In experiments on MnCl2·2H2O (C2/m), the volume is 13.22 Å³/atom (diffraction).
Q: What does r2SCAN+U+rVV10 give for monoclinic MnCl<sub>2</sub>·2H<sub>2</sub>O (space group C2/m)?
A: The mean atomic volume is 12.6 Å3/atom.

Q: What does SevenNet-0+D3(BJ) (machine-learned potential) give for monoclinic BiGaO<sub>3</sub> (space group Cm) (under 9 GPa pressure)?
A: The mean atomic volume is 12.0 Å3/atom.